First-principles data

As measured, CaBi2 (Cmcm) has an electron–phonon coupling constant of 0.59 (orthorhombic ZrSi2 type, single crystal, by McMillan's formula, specific heat with McMillan formula) and a superconducting temperature of 2 K (from the heat capacity, on a single crystal).
Q: What does PBEsol + SOC give for CaBi2 (space group Cmcm)?
A: The EPC constant λ is 0.54, the relative contribution of the three lowest phonon branches to λ is 26 %, the SC transition temperature (Tc) is 0.77 K, the anisotropic superconducting transition temperature is 0.86 K, the McMillan superconducting critical temperature is 0.88 K and the Allen-Dynes superconducting critical temperature is 0.90 K.